ZrNi$_2$Sb in #194, (10$\bar{1}$0) slab, half a plane of Sb termination above Ni$_2$Zr by DFT-r2SCAN -> work function 4.8 eV
Hf5Zn4In in P4/mmm by DFT-r2SCAN -> energy of formation -0.2 eV per atom
Ho$_3$LaS$_6$ in #11 by DFT-r2SCAN -> electrons per atom (filled shells, La 5d) 1.7, electrons per atom (filled shells, La 4f) 0.2, band centre from the valence band top (filled shells, La 4f) -1.68 eV, electrons per atom (filled shells, Ho 5d) 1.8, electrons per atom (filled shells, S 3p) 4.7, band centre from the valence band top (filled shells, S 3p) -2.17 eV
K2NaOI in P4/mmm by DFT-HSE06 -> calculated least direct gap 2.58 eV, calculated band gap with spin-orbit coupling 2.56 eV, calculated least direct gap with spin-orbit coupling 2.56 eV
MgCu$_2$SiS$_4$ in #121, aluminum dopant on a magnesium site by DD-RSH-CAM (remark: further charges may be stable) -> transition level above valence band (+1/0) 2.92 eV, transition level below conduction band (+1/0) 0.82 eV, transition level above valence band (0/-1) 3.44 eV, transition level below conduction band (0/-1) 0.31 eV
ordered Sn$_{0.125}$Ge$_{0.75}$Si$_{0.125}$ in #8, manganese dopant on a silicon site, 1 in 4 by DFT-r2SCAN (remark: doubtful: this method may have relaxed the cell to another structure than the given one) -> density of states within about 0.4 eV of the Fermi level 0.110 states/eV per atom, spin polarisation near the Fermi level 8.48 %, net spin moment of the cell 3.406 μB, largest spin moment on one atom 3.711 μB
Ti4Nb4Al in Fmmm by DFT-r2SCAN -> mean Bader charge (Ti) 0.71 e, mean Bader charge (Nb) -0.47 e, mean Bader charge (Al) -0.96 e
Ag3SbTe4 in C2/m, (110) surface, ending in half a plane of Ag over 2 Te by r²SCAN+rVV10 -> tensile surface stress averaged over directions -0.3 N/m
V$_3$S$_3$Se$_2$Te in #156 by optPBE-vdW -> net moment 0.3 μB per atom
Ni$_3$La$_2$Si in #69 by DFT-r2SCAN -> field gradient Vzz (Si) 1.61 ×10²¹ V/m², field gradient's asymmetry (Si) 0.35
PdLa$_2$N$_2$ in #139 by DFT-HSE06 -> calculated band gap 0.7 eV
Mg5SSeTe3 in R3m by DFT-PBEsol -> mean electron mass 0.20 electron masses
CoC2O4·2H2O in C2/c by r²SCAN+U+rVV10 -> elastic constant (C44) 10.9 GPa, elastic constant (C55) 12.9 GPa, elastic constant (C66) 8.0 GPa, elastic constant (C15) 1.1 GPa, elastic constant (C25) -0.2 GPa, elastic constant (C35) 3.7 GPa
ZrLu$_3$C$_3$ in #214 by DFT-r2SCAN -> volume 17 Å³ per atom
C$_{18}$H$_{16}$O$_5$ in #2 by r²SCAN+rVV10 shifted to the HSE06 gap -> refractive index at 589 nm (at 13° from c) 1.60, refractive index at 589 nm (nearly perpendicular to the bc plane) 1.88, refractive index at 589 nm (at 16° from b) 2.10
GaAuSe$_2$ in #115 by HISS -> volume 24 Å³ per atom
Fe$_9$O$_{10}$ in #2, gap: HSE06, wavelength: 496, thickness: 200 by r²SCAN+U with independent particles and HSE06's gap, where absorption reaches 1 per μm (remark: by direct transitions alone, 0.11 eV above the indirect gap) -> photon energy at which absorption reaches 1 per μm 1.80 eV
Th$_2$Se$_5$ in #60 by r²SCAN+rVV10 -> energy of formation -1.8 eV per atom
BiGeTe$_3$ in #12, at 300 K by r²SCAN+rVV10 -> lattice thermal conductivity (a) 0.43 W/(m K), lattice thermal conductivity (b) 1.2 W/(m K), lattice thermal conductivity (c) 1.7 W/(m K)
Rb$_4$B$_9$S$_9$ in #2 by r²SCAN shifted to the HSE06 gap -> refractive index at long wavelengths 1.94, electronic permittivity 3.75, refractive index at 589 nm 1.99, birefringence at long wavelengths 0.021, birefringence at 589 nm 0.025, Abbe number 22
Ta2CdC in P63/mmc by DFT-PBEsol -> elastic constant C33 281.4 GPa, elastic constant C44 102.7 GPa, Poisson's ratio (Hill average) 0.269, longitudinal speed of sound in a polycrystal 4.884 km/s, transverse speed of sound in a polycrystal 2.746 km/s, elastic Debye temperature 367.4 K
AgRh$_3$La$_2$Sb$_4$ in #115, 121Sb Mössbauer spectrum by DFT-r2SCAN -> mean isomer shift against InSb 1.61 mm/s
Nb3Mo3AgAl in Pmm2 by PET-OMat-S (machine-learned potential) -> bulk modulus 168 GPa
RuMgLa$_2$Ba in #123 by DFT-r2SCAN -> states at the Fermi level per eV per atom of its element (Ba 5d) 1.06, states at the Fermi level per eV per atom of its element (La 5d) 0.60, states at the Fermi level per eV per atom of its element (La 4f) 0.067, states at the Fermi level per eV per atom of its element (Ru 4d) 0.29
CaZnC$_2$O$_6$ in #148 by DFT-r2SCAN -> field gradient Vzz (Ca) -1.97 ×10²¹ V/m², field gradient's asymmetry (Ca) 0.00, quadrupole coupling size (Ca) 1.95 MHz, highest NQR line (Ca) 0.417 MHz, field gradient Vzz (Zn) -0.53 ×10²¹ V/m², field gradient's asymmetry (Zn) 0.00
Cu(100)/monolayer MoSSe (S side down) contact by r²SCAN+rVV10 with HSE06 band edges (remark: this method failed a lab check: a barrier's change between two contacts, against spectra) -> electron barrier 0.446 eV, hole barrier 1.501 eV
Sb2Se2Te in R3m, -2% uniaxial strain along [0001] by rVV10 -> lowest optical phonon at the zone centre (negative if imaginary) 45.55 cm⁻¹
BaLiP in #194 by r²SCAN+rVV10 -> rms displacement along one axis at 0 K (Li) 0.091 Å, rms displacement along one axis at 0 K (Ba) 0.041 Å, rms displacement along one axis at 0 K (P) 0.057 Å
Bi$_3$O$_4$F in #5 by r²SCAN shifted to the HSE06 gap -> refractive index at 589 nm (along b) 2.22, refractive index at 589 nm (at 18° from a) 2.25, refractive index at 589 nm (at 28° from c) 2.30
γ-TeO$_2$, at 600 K by DFT-r2SCAN -> lattice thermal conductivity 1.4 W/(m K), isotopically pure lattice thermal conductivity 1.4 W/(m K), lattice thermal conductivity in 100 nm grains 1.2 W/(m K), lattice thermal diffusivity 0.59 mm²/s, isochoric heat capacity 2.43 MJ/(m³ K), heat capacity weighted anharmonic linewidth percent of frequency 6.7
c-BP by DFT-r2SCAN -> calculated least direct gap 3.59 eV [experiment: BP (F-43m): smallest direct gap 4.25 eV (film, photo- and electroreflectance)]
La7Mo7O30 in R-3 by r²SCAN+U -> specific heat at 300 K 0.402 J/(g K)